Calculated properties

Formula  Space group  Case  Method  Remark  Result  measured
thortveitite-type Mn2P2O7  C2/m  (010) surface, ending in Mn over 2 O  r2SCAN+U  -  filled surface states above valence top 0.14 eV; empty surface states below conduction bottom 0.71 eV; tensile surface stress averaged over directions 0.9 N/m  -
shandite-type Co$_{3}$InSnS$_{2}$  -  Va$_{In}$  r2SCAN with HSE06 band edges  -  transition level above valence band (0/-1) 0.01 eV; transition level below conduction band (0/-1) 0.71 eV; transition level above valence band (-1/-2) 0.02 eV; transition level below conduction band (-1/-2) 0.70 eV; transition level above valence band (-2/-3) 0.04 eV; transition level below conduction band (-2/-3) 0.67 eV  -
hexagonal WSe$_{2}$(0001)/trigonal La$_{2}$O$_{3}$(0001) junction  -  -  r2SCAN+rVV10 with HSE06 band edges  -  valence offset (film less substrate) 1.09 eV; conduction offset (film less substrate) -2.77 eV  -
Rb$_{2}$NpSnTe$_{4}$  P2/m  -  r2SCAN+rVV10  -  volume 38.0 Å³ per atom  -
Hf$_{3}$Zr$_{3}$PtSb$_{2}$  P$\bar{6}$2m  +2% biaxial strain in the (0001) plane  LDA  -  computed band gap 0.00 eV  -
Th3P4-type hafnium(IV) nitride  -  S$_{N}$  HSE06  -  transition level above valence band (+1/0) 1.95 eV; transition level below conduction band (+1/0) 0.00 eV  -
Y$_{2}$Zn$_{6}$Al  C2/m  -  r2SCAN  -  field gradient Vzz (Y) 2.02 ×10²¹ V/m²; field gradient's asymmetry (Y) 0.86; field gradient Vzz (Al) -1.28 ×10²¹ V/m²; field gradient's asymmetry (Al) 0.19; quadrupole coupling size (Al) 4.53 MHz; highest NQR line (Al) 1.35 MHz  -
monoclinic Sr2ZrIrO6 (strontium zirconium iridium oxide)  P21/c  -  r2SCAN  -  formation energy -2.72 eV per atom  -
MgTaCoIr  F$\bar{4}$3m  -  r2SCAN  -  sizes of spin moments (with spin-orbit coupling, Co) 1.51 μB  -
RhNb3Te6  P6322  -  r2SCAN  -  field gradient Vzz (Rh) -2.38 ×10²¹ V/m²; field gradient's asymmetry (Rh) 0.00; field gradient Vzz (Te) 18.4 ×10²¹ V/m²; field gradient's asymmetry (Te) 0.33  -
NiPdBi$_{2}$  P$\bar{3}$m1  -  r2SCAN  -  shear modulus 31.4 GPa; Young's modulus 85.2 GPa; Poisson ratio 0.36; density 11.6 g/cm³; hydrostatic bulk modulus 100 GPa; universal anisotropy index 0.71  -
Cu$_{3}$In  P6$_{3}$/mmc  -  r2SCAN  -  nearest neighbours (Cu–Cu) 2.55 Å; nearest neighbours (Cu–In) 2.73 Å  -
Ge/Si0.75Ge0.25 on Ge(001)  -  -  HSE06+SOC  -  electron barrier from the first layer into the second -0.575 eV; hole barrier from the first layer into the second 0.396 eV; computed first layer's gap 0.716 eV; computed second layer's gap 0.537 eV  -
YCo$_{4}$Si$_{2}$  P4$_{2}$/mnm  -  r2SCAN+SOC  -  orbital moments (spins along c, Co) 0.075 μB; orbital moments (spins along a, Co) 0.061 μB  -
CoCuIn3  P3m1  +3% biaxial strain in the (11-20) plane, other dimensions held  r2SCAN  -  computed band gap 0.00 eV  -
Y$_{6}$CO$_{2}$N$_{2}$  C2/m  -  r2SCAN  -  interband ε2 (0.5 eV) 23; interband ε2 (0.75 eV) 18; interband ε2 (1 eV) 12; interband ε2 (1.25 eV) 10; interband ε2 (1.5 eV) 8.2; interband ε2 (2 eV) 5.5  -
RhPd$_{2}$Pt$_{8}$  C2/m  -  r2SCAN+SOC  -  magnetic anisotropy constant 1.36 MJ/m³; magnetic anisotropy energy 1.4 meV per magnetic atom; magnetic anisotropy field 11 T; magnetic hardness parameter 4.07; bound on the energy product 21 kJ/m³; spin magnetisation 0.32 T  -
Cr$_{4}$AgZnSe$_{8}$  I$\bar{4}$m2  -  PBEsol+DMFT  -  largest lasting moment of a d shell in the paramagnet 3.282 μB; largest instantaneous moment of a d shell 3.497 μB  -
ZnMnGa$_{4}$Se$_{8}$  P$\bar{4}$  at 300 K  r2SCAN+rVV10  -  frequency below which heat is carried (50%) 38 cm-1; frequency below which heat is carried (90%) 71 cm-1  -
K$_{2}$Tb$_{2}$ZrSe$_{6}$  C2/m  -  r2SCAN+rVV10  4f levels left out  energy above hull 14 meV/atom; density 4.87 g/cm³  -
cubic strontium titanate  Pm$\bar{3}$m  -  MS2  -  volume 11.9 Å³ per atom  volume = 11.91 Å³/atom (diffraction)
BaSrTi$_{2}$N$_{4}$  P4mm  n-type carriers  r2SCAN+SOC  The undoped crystal's own electrons and holes change the coefficient by 10 μV/K or more up to 10¹⁸ per cm³ at 900 K, and the second set's often at heavier doping and lower temperature too. Those values hang on the gap, and on giving electrons and holes the same relaxation time. r2SCAN usually makes a gap too narrow. HSE06 gives these bands a gap of 1.83 eV  Seebeck coefficient at 900 K (doping 1e+18 per cm³) -522 μV/K; Seebeck coefficient at 900 K (doping 1e+19 per cm³) -359 μV/K; Seebeck coefficient at 900 K (doping 1e+20 per cm³) -164 μV/K  -
Rb3CrF6  Fm-3m  -  r2SCAN+U  -  other spins edge below the valence band top 2.41 eV; other spins edge above the conduction band bottom 0.56 eV  -
indium arsenide  -  -  HSE06  or more  least vertical distance from the electrons' band to the next, near its edge, in HSE06 3 eV  -
Ca in the Mo matrix (T = 550 K)  -  -  r2SCAN  -  free energy of segregation to grain boundaries -1.475 eV; segregation energy at the deepest site -1.800 eV; volume added per dissolved atom 5.924 Å³  -
Rb$_{4}$TlBr$_{6}$  P4/mnc  -  r2SCAN+rVV10  -  states at the Fermi level per eV per atom of its element (Tl 6s) 0.45; states at the Fermi level per eV per atom of its element (Tl 6p) 0.022; states at the Fermi level per eV per atom of its element (Br 4p) 0.16  -
Ti2PdP2  P63/mmc  -  r2SCAN  -  shear modulus 32.8 GPa; Young's modulus 91.8 GPa; Poisson ratio 0.40; density 5.69 g/cm³; hydrostatic bulk modulus 145 GPa; universal anisotropy index 6.4  -
Ba$_{3}$GaSb$_{2}$O$_{9}$  P$\bar{3}$m1  -  r2SCAN  -  daylight through a 10 nm film 94 %; width of hyperbolic range 0.56 eV; mean interband ε2 from 800 to 2500 nm 1.7  -
In$_{2}$PSb  Amm2  (110) facet, 6.4 Å film  N12  doubtful: it includes the strain energy of another functional's geometry  surface energy 0.23 J/m²  -
Fe2Ir3Zn  P4/mmm  193Ir Mössbauer spectrum  r2SCAN  -  mean isomer shift against Ir metal -0.45 mm/s  -
Ca$_{8}$Ga$_{2}$Al  C2/m  -  r2SCAN  -  mean Bader basin volume (Ca) 19.0 Å³; mean Bader basin volume (Ga) 60.8 Å³; mean Bader basin volume (Al) 70.3 Å³  -
LiBaLaSe$_{3}$  Cmcm  -  r2SCAN+rVV10  -  distance to the next valence band 0.00 eV  -